DFT results

1. CrMo3Ru2 in R-3m, -1.2% isotropic strain within the (11-20) plane: DFT-HSE06 volume 14.2 Å³/atom
2. Al3SbO6 in P-31m: r2SCAN+rVV10 volume 11.2 Å³/atom
3. SrLa2O2F4 in I4/mmm: SevenNet-0+D3(BJ) (machine-learned potential) volume 14.9 Å³/atom
4. B1 cadmium(II) selenide, under 1 GPa pressure: DFT-PBEsol volume 22.1 Å³/atom [measured: CdSe (P63mc) at ambient pressure: volume = 28.05 Å³/atom (diffraction)]
5. HfZr2Se3Te3 in P3m1, under 3 GPa pressure: rev-vdW-DF2 volume 25.9 Å³/atom
6. K3Sc3HfS8 in R-3m: DFT-r2SCAN volume 24.2 Å³/atom
7. Ag2GaBSe4 in I-4: DFT-HSE06 volume 22.1 Å³/atom
8. GaB2As3 in P3m1: DFT-HSE06 volume 16.5 Å³/atom
9. MgCd3S2Te2 in Cm: PET-MAD-S 1.6+D3(BJ) (machine-learned potential) volume 28.7 Å³/atom
10. AgIn2PSe2 in I-4m2, -1% biaxial strain in the (001) plane: optPBE-vdW volume 28.3 Å³/atom
11. SrMgRh2N2 in P4/mmm: DFT-HSE06 volume 16.3 Å³/atom
12. cubic Laves phase ZrMn2: rSCAN (remark: doubtful) volume 14.7 Å³/atom
13. Cs2Zn3RhF12 in R-3m: DFT-r2SCAN volume 16.0 Å³/atom
14. C7H8N4S in P21: r2SCAN+D3(BJ) (remark: doubtful: the cell isn't fully relaxed) volume 9.9 Å³/atom [measured: volume = 10.49 Å³/atom (296 K, diffraction)]
15. La2YNi4Ga2 in C2/m: DFT-r2SCAN volume 18.9 Å³/atom
16. Ni7Co in R-3m: DFT-PBEsol volume 10.5 Å³/atom
17. LiScSn2O6 in R3: DFT-r2SCAN volume 11.5 Å³/atom
18. TiGeO4 in Cmmm: DFT-r2SCAN volume 9.9 Å³/atom
19. Ta4AuSiC2 in P-6m2: DFT-PBEsol volume 14.0 Å³/atom
20. NiPt in R-3m, +0.75% isotropic strain within the (10-10) plane: DFT-PBEsol volume 13.1 Å³/atom
21. AlB4N5 in Imm2, under 6 GPa pressure: OFR2 volume 6.7 Å³/atom
22. Cs2LiVS4 in Fddd: r2SCAN+rVV10 volume 29.5 Å³/atom [measured: volume = 29.98 Å³/atom (diffraction)]
23. Ca4ZrNb3N8 in R-3m: DFT-r2SCAN volume 12.4 Å³/atom
24. InAl2P2As in P3m1: PET-MAD-S 1.6+D3(BJ) (machine-learned potential) volume 22.7 Å³/atom